Computed values

Compound; Space group; System; Method; Remark; Result; experiment
Mg2CdZnS4; I-42m; Zn vacancy; r²SCAN with HSE06 band edges; further charges may be stable; "charge-state transition level (+3/+2) referenced to the VBM 0.02 eV; charge-state transition level (+3/+2) under the CBM 3.44 eV; charge-state transition level (+2/0) referenced to the VBM 0.82 eV; charge-state transition level (+2/0) under the CBM 2.64 eV; charge-state transition level (-1/-2) referenced to the VBM 1.95 eV; charge-state transition level (-1/-2) under the CBM 1.51 eV"; -
Sc2Ga2InN5; Immm; -; PBE0; -; bulk elastic modulus 217 GPa; -
BaLa2Ag; P4mm; -; r2SCAN meta-GGA; -; V/N 36.9 Å^3/atom; -
Y2H2SeS3; Pm; +1.5% axial strain along [010] at fixed cross-section; r²SCAN+D3(BJ); -; lowest zone-centre optic mode frequency (negative when imaginary) 63.73 1/cm; -
HfNi2P2; P-3m1; -; r2SCAN meta-GGA; -; "elastic stiffness constant C11 278 GPa; elastic stiffness constant C12 111 GPa; elastic stiffness constant C13 127 GPa; elastic stiffness constant C33 278 GPa; elastic stiffness constant C44 78.8 GPa; elastic stiffness constant C14 18.7 GPa"; -
Pd8AgTe2; C2/m; -; r2SCAN meta-GGA; -; density of states at the Fermi energy 0.46 per eV per atom; -
SrCaIr4; F-43m; -; r2SCAN meta-GGA; -; bulk elastic modulus 169 GPa; -
K2BaInAs2; Pmc21; -; r²SCAN+rVV10; -; computed energy gap 0.00 eV; -
HfPd9Ga2; P4/mmm; -; r2SCAN meta-GGA; -; "ε_1 at 633 nm 8.0; Im(ε) at 633 nm 31"; -
MgCdZnS3; Cm; -; HSE06 hybrid DFT; -; "computed min. direct gap 3.110 eV; hole effective mass m_h* harmonically averaged over directions 0.555 m_e"; -
a-Ge–Si–Se–S (5 at.% Ge, 26 at.% Si, 56 at.% Se and 13 at.% S); -; -; r²SCAN+rVV10; a learned potential made the glass; density 3.21 g/cm3; -
Cu6OF11; P1; -; r2SCAN meta-GGA; -; "net magnetization 0.058 T; degree of spin polarisation at the Fermi energy -90 %"; -
Rb2WBr4Cl2; C2/m; -; r²SCAN+U+rVV10; -; "E_hull 24 meV/atom; density 4.51 g/cm3"; -
Sr4TiSnO8; C2/m; -; r²SCAN+D3(BJ)-ATM; doubtful; electron effective mass 2.43 m_e; -
Ag2GeTe2Se; Cmc21; (100) surface plane, terminated by Te over Ag; r²SCAN+rVV10; -; change in distance of the outermost Te atoms from the slab midplane on relaxation 0.04 Å; -
CO2; Cmce; -; r²SCAN+rVV10; -; lowest zone-centre optic mode frequency (negative when imaginary) 65.92 1/cm; -
CaHOBr; P63mc; -; HSE06 hybrid DFT; without LO-TO splitting; highest Γ-point phonon frequency 3780 1/cm; -
interface of β-Al0.5In0.5GaO3 with β-In0.25Ga1.75O3 grown on β-In0.25Ga1.75O3(001); -; -; a dielectric-dependent hybrid + SOC; -; "conduction band offset (β-In0.25Ga1.75O3 relative to β-Al0.5In0.5GaO3) -0.160 eV; computed band gap E_g of β-Al0.5In0.5GaO3 4.718 eV; computed band gap E_g of β-In0.25Ga1.75O3 4.739 eV"; -
Y5PtAu4; P4/mmm; -; r2SCAN meta-GGA; -; "reflectance trough wavelength 400 nm; reflectivity at the dip 29 %"; -
CaCuSiO4·H2O; P21/c; -; r2SCAN meta-GGA; -; V/N 10.5 Å^3/atom; volume = 10.56 Å³/atom (diffraction)
NaPO3; P-1; substitutional C on the O site (C_{O}), most favourable growth environment for this defect, position 2i, (x, y, z) = (0.13, 0.91, 0.24); r²SCAN with HSE06 band edges; -; "formation energy (charge +1, Fermi level at VBM) 1.70 eV; formation energy (charge 0, Fermi level at VBM) 3.76 eV; formation energy (charge -1, Fermi level at VBM) 7.53 eV; formation energy (charge -2, Fermi level at VBM) 13.10 eV"; -
a-IGZO (In:Ga:Zn = 48:28:24); -; -; r²SCAN+rVV10; a learned potential made the glass; "mean Born charge of Ga 2.93 e; mean Born charge of In 3.24 e; mean Born charge of O -2.09 e; mean Born charge of Zn 2.12 e"; -
TlCe(CO3)2; C2/c; -; r²SCAN+U; -; "E_hull 0.0 meV/atom; density 5.25 g/cm3"; -
YCuAu2; I4/mmm; -; MACE-MPA-0 (machine-learned potential); -; lowest zone-centre optic mode frequency (negative when imaginary) 67.73 1/cm; -